We ran r2SCAN on a neutral missing Fe atom in cubic Fe11Si5 (Pm-3m) (Fe-rich growth conditions, 3c site at fractional coordinates (0, 0.5, 0.5)) and found that its formation energy of the unrelaxed defect is 1.62 eV and its net moment change is 2 μ_B. When hexagonal Th3SeS2 (P-6m2) is calculated with r2SCAN (remark: the magnetic order is undecided), the maximum local magnetic moment is 0.06 μ_B, the μ_0M_s is 0.03 T, the spin polarization ratio at the Fermi energy (absolute value) is 8 % and the E(lowest non-FM order) − E(FM) is 0.0 meV per magnetic atom. We ran r2SCAN on tetragonal CaNiCuGa2 (I-4m2) and found that its unscreened free-carrier plasma energy ħω_p is 5.97 eV, its unscreened plasma energy (minimum over polarisation directions) is 5.60 eV, its lowest plasmon energy is 13.51 eV, its localized surface plasmon resonance quality factor −ε_1/ε_2 at 633 nm is 0.26, its solar-weighted absorptance of an optically thick sample is 32 % and its luminous transmittance T_lum for a 10 nm thin film is 31 %. We ran r2SCAN+rVV10 on orthorhombic HfSiF8 (Cccm) and found that its density ρ is 4.70 g/cc, its energy relative to competing phases is 59 meV per atom and its E_coh is 5.56 eV per atom. We ran r2SCAN+SOC on electron carriers in monoclinic Ba6PtS5 (C2/m) and found that its thermopower at 300 K for a doping level of 1e+18 cm⁻³ is -697 μV/K, its thermopower at 300 K for a doping level of 1e+19 cm⁻³ is -499 μV/K, its thermopower at 300 K for a doping level of 1e+20 cm⁻³ is -303 μV/K and its thermopower at 300 K for a doping level of 1e+21 cm⁻³ is -115 μV/K. As measured, KF (Fm-3m) has a bulk modulus of 34.2 GPa (4.2 K). When cubic KF (Fm-3m) is calculated with PBE0, the bulk modulus is 32 GPa. We ran r2SCAN on rhombohedral BaCN2 (R-3m) and found that its mean atomic volume is 20.5 Å3/atom. We ran HSE06 on tetragonal Ba2SrRuO6 (I4/m) (remark: not the ground state) and found that its largest on-site spin moment is 1.178 μ_B. When ZrTiMoRh (P4mm) is calculated with r2SCAN, the V_zz(Rh) is -5.92 ×10²¹ V/m² and the Rh quadrupolar asymmetry parameter η_Q is 0.00. We ran r2SCAN on tetragonal FeCo3Ga4 (P4/mmm) and found that its log-log slope of magnetic moment versus volume is 2.43 and its bulk modulus B is 158 GPa. We ran HSE06+SOC on electron carriers in hexagonal Al(IO3)3 (P63) and found that its maximum S²σ/τ at 300 K is 3.7 ×10¹⁰ W/(m K² s), its maximum S²σ/τ at 600 K is 7.5 ×10¹⁰ W/(m K² s) and its maximum S²σ/τ at 900 K is 9.4 ×10¹⁰ W/(m K² s). When YScO3 (R-3) is calculated with r2SCAN, the enthalpy of formation is -3.81 eV per atom. When MgNiSi2 (Cmcm) is calculated with r2SCAN, the Fermi-level DOS projected onto Ni 3d orbitals (per eV per Ni atom) is 0.30 and the Fermi-level DOS projected onto Si 3p orbitals (per eV per Si atom) is 0.20. We ran optB86b-vdW on trigonal AlS3O9Cl3 (P-3) and found that its net magnetic moment μ is 0.00 μB/atom. We ran r2SCAN on tetragonal MnCo3Pt12 (P4/mmm) and found that its plasma frequency is 5.60 eV, its square root of the mean-square Fermi velocity is 4.74 ×10⁵ m/s, its ρ·λ is 8.46 ×10⁻¹⁶ Ω m², its lowest plasma frequency ω_p is 5.28 eV, its Drude plasma energy (maximum over directions) is 5.75 eV and its figure of merit ρλ along the optimal transport axis is 8.03 ×10⁻¹⁶ Ω m². When triclinic C12H14N4S2 (P-1) is calculated with r2SCAN+rVV10, the second-order elastic constant C45 is -3.3 GPa, the second-order elastic constant C46 is 0.8 GPa and the second-order elastic constant C56 is -2.0 GPa. When valence-band holes in tetragonal Ca2Ge7O16 (P-4b2) is calculated with HSE06+SOC (remark: The holes are so heavy that they may hop rather than move in bands, which the calculation assumes), the thermopower at 300 K for a doping level of 1e+18 cm⁻³ is 752 μV/K, the thermopower at 300 K for a doping level of 1e+19 cm⁻³ is 554 μV/K, the thermopower at 300 K for a doping level of 1e+20 cm⁻³ is 356 μV/K and the thermopower at 300 K for a doping level of 1e+21 cm⁻³ is 166 μV/K. When a F substitutional on S neighboring a missing Mo atom in 2H-MoS2 is calculated with HSE06, the magnetic moment (q = 0) is 1 μ_B and the magnetic moment (q = -2) is 1 μ_B. In the lab, unstrained BeO (P63mc) shows a volume of 6.90 Å³/atom (diffraction). We ran MS2 on zincblende BeO (-1% (110) biaxial strain) and found that its mean atomic volume is 6.7 Å3/atom. We ran r2SCAN+SOC on valence-band holes in TiO2(B) (C2/m) (remark: The holes are so heavy that they may hop rather than move in bands, which the calculation assumes) and found that its maximum S²σ/τ at 300 K is 16 ×10¹⁰ W/(m K² s), its maximum S²σ/τ at 600 K is 25 ×10¹⁰ W/(m K² s) and its maximum S²σ/τ at 900 K is 26 ×10¹⁰ W/(m K² s). We ran PBE0 on a Ge substitutional on La neighboring interstitial O in A-type La2O3 (remark: the host may rearrange around Ge_La–O_i(-3)) and found that its trap level E_t − E_v (−1/−3) is 4.08 eV. When tetragonal TiMnRh2 (P4/mmm) is calculated with r2SCAN, the second-order elastic constant C11 is 289 GPa, the second-order elastic constant C12 is 165 GPa, the second-order elastic constant C13 is 132 GPa, the second-order elastic constant C33 is 277 GPa, the second-order elastic constant C44 is 88.8 GPa and the second-order elastic constant C66 is 102 GPa. When a Pd substitutional on Ni in monoclinic Mg2Ni3O8 (C2/m) is calculated with the study of a defect (r2SCAN, against HSE06's band edges), the E_f(defect) at E_F = (E_V + E_C)/2 for the most favorable chemical potentials is 0.21 eV. When hexagonal AuInS2 (P63/mmc) is calculated with r2SCAN+SOC (remark: The undoped crystal's own electrons and holes change the coefficient by 10 μV/K or more up to 10¹⁸ per cm³ at 900 K, and the second set's often at heavier doping and lower temperature too. Those values hang on the gap, and on giving electrons and holes the same relaxation time. r2SCAN usually makes a gap too narrow. HSE06 gives these bands a gap of 1.82 eV), the Seebeck coefficient S_a of the undoped material at 900 K is -356 μV/K and the S_c (undoped, 900 K) is -257 μV/K.